tetragonal PbTiO3 (P4mm): calculated and measured properties

### Lattice constant a
| source | value | notes |
|---|---|---|
| PBE0 | 3.809 Å | calculated |
| PBEsol | 3.875 Å | calculated |
| LDA | 3.855 Å | calculated |
| r²SCAN+D4 | 3.854 Å | calculated |
| PBE | 3.84 Å | calculated |
| r2SCAN | 3.867 Å | calculated |
| HSE06 | 3.808 Å | calculated |
| r²SCANh | 3.831 Å | calculated |
| revPBE+D3 | 3.888 Å | calculated |
| SCAN | 3.846 Å | calculated |
| BEEF-vdW | 3.856 Å | calculated |
| vdW-DF3-opt2 | 3.892 Å | calculated |
| optB86b-vdW | 3.896 Å | calculated |
| LAK | 3.85 Å | calculated |
| lab | 3.902 Å | tetragonal |
| lab | 3.9 Å | tetragonal perovskite, ceramic, 300 K, powder XRD |

### Thermal expansion at 300 K
| source | value | notes |
|---|---|---|
| PBEsol | 0.26 10⁻⁶/K | calculated |
| r2SCAN | 6.4 10⁻⁶/K | calculated |
| PET-OMAD-S (machine-learned potential) | 3.173 10⁻⁶/K | calculated |
| lab | -6 10⁻⁶/K | perovskite, ceramic |

### C13
| source | value | notes |
|---|---|---|
| LDA | 87.26 GPa | calculated |
| PET-MAD-S 1.6+D3(BJ) (machine-learned potential) | 69.95 GPa | calculated |
| PBEsol | 75.06 GPa | calculated |
| PBE | 47.24 GPa | calculated |
| rev-vdW-DF2 | 72.6 GPa | calculated |
| MACE-MPA-0 (machine-learned potential) | 44.07 GPa | calculated |
| PBE+U | 46.69 GPa | calculated |
| PET-OMAD-S (machine-learned potential) | 71.34 GPa | calculated |
| r2SCAN | 65.2 GPa | calculated |
| lab | 70 GPa | tetragonal |

### Volume
| source | value | notes |
|---|---|---|
| r2SCAN | 13.23 Å³/atom | calculated |
| r²SCAN0 | 13.04 Å³/atom | calculated |
| PBE0 | 13.54 Å³/atom | calculated |
| PBEsol | 12.59 Å³/atom | calculated |
| vdW-DF-cx | 12.41 Å³/atom | calculated |
| PET-MAD-S 1.6 (machine-learned potential) | 13.07 Å³/atom | calculated |
| PBE+D3 | 13.07 Å³/atom | calculated |
| PET-MAD-S 1.6+D3(BJ) (machine-learned potential) | 12.57 Å³/atom | calculated |
| LDA | 12.08 Å³/atom | calculated |
| optB88-vdW | 12.98 Å³/atom | calculated |
| HSE06+D3 | 12.28 Å³/atom | calculated |
| PBE | 14.05 Å³/atom | calculated |
| revPBE | 14.71 Å³/atom | calculated |
| SevenNet-l3i5+D3(BJ) (machine-learned potential) | 12.91 Å³/atom | calculated |
| lab | 12.63 Å³/atom | diffraction |

### C12
| source | value | notes |
|---|---|---|
| MACE-MPA-0 (machine-learned potential) | 81.11 GPa | calculated |
| r2SCAN | 101 GPa | calculated |
| rev-vdW-DF2 | 102 GPa | calculated |
| PET-MAD-S 1.6+D3(BJ) (machine-learned potential) | 104.3 GPa | calculated |
| PET-OMAD-S (machine-learned potential) | 99.98 GPa | calculated |
| PBE+U | 81.43 GPa | calculated |
| LDA | 114.8 GPa | calculated |
| PBE | 80.8 GPa | calculated |
| PBEsol | 104.2 GPa | calculated |
| lab | 101 GPa | Brillouin scattering |
| lab | 97 GPa | perovskite, 300 K, Brillouin scattering |
| lab | 90 GPa | tetragonal |

### Polarization
| source | value | notes |
|---|---|---|
| r2SCAN | 117 μC/cm² | calculated |
| r²SCAN, at 0 K, by one route | 116.5 μC/cm² | calculated |
| lab | 75 μC/cm² | spontaneous polarisation, single crystal, 298 K, approximate |

### Density
| source | value | notes |
|---|---|---|
| r²SCAN+rVV10 | 7.96 g/cm³ | calculated |
| r²SCANh | 7.64 g/cm³ | calculated |
| HSE06 | 7.41 g/cm³ | calculated |
| r2SCAN | 7.6 g/cm³ | calculated |
| r²SCAN+U | 7.6 g/cm³ | calculated |
| PBE | 7.162 g/cm³ | calculated |
| B3LYP | 6.97 g/cm³ | calculated |
| rVV10 | 7.445 g/cm³ | calculated |
| rev-vdW-DF2 | 7.859 g/cm³ | calculated |
| PBEsol | 7.997 g/cm³ | calculated |
| HSEsol | 7.95 g/cm³ | calculated |
| lab | 7.78 g/cm³ | ceramic |
| lab | 7.9 g/cm³ | single crystal |
| lab | 7.94 g/cm³ | - |

### Entropy at 300 K
| source | value | notes |
|---|---|---|
| PBEsol | 124.1 J/(K mol PbTiO3) | calculated |
| r2SCAN | 120.3 J/(K mol PbTiO3) | calculated |
| PET-OMAD-S (machine-learned potential) | 126.8 J/(K mol PbTiO3) | calculated |
| lab | 111.9 J/(mol K) | standard entropy, macedonite, 298.15 K |
| lab | 112 J/(mol K) | standard entropy, 298 K |

### Bulk modulus
| source | value | notes |
|---|---|---|
| PET-MAD-S 1.6+D3(BJ) (machine-learned potential) | 82.38 GPa | calculated |
| r²SCAN+U | 71 GPa | calculated |
| LDA | 106.7 GPa | calculated |
| r2SCAN | 73 GPa | calculated |
| PET-OMAD-S (machine-learned potential) | 75.52 GPa | calculated |
| r²SCAN+rVV10 | 90 GPa | calculated |
| rev-vdW-DF2 | 80.54 GPa | calculated |
| MACE-MPA-0 (machine-learned potential) | 73.74 GPa | calculated |
| PBE | 64.03 GPa | calculated |
| PBEsol | 74.34 GPa | calculated |
| PBE+U | 60.13 GPa | calculated |
| lab | 82.4 GPa | tetragonal perovskite, 298 K, Birch-Murnaghan fit with K0' fixed at 4, high-pressure X-ray diffraction |
| lab | 81.56 GPa | - |
| lab | 88 GPa | tetragonal perovskite, single crystal, Brillouin light scattering |

### Electronic dielectric constant
| source | value | notes |
|---|---|---|
| LDA | 7.121 | calculated |
| r2SCAN | 5.94 | calculated |
| PBE | 6.149 | calculated |
| r²SCAN shifted to the HSE06 gap | 5.61 | calculated |
| HSE06 | 5.23 | calculated |
| PBE+U | 6.692 | calculated |
| PBEsol | 7.189 | calculated |
| revPBE+U | 5.535 | calculated |
| lab | 6.25 | - |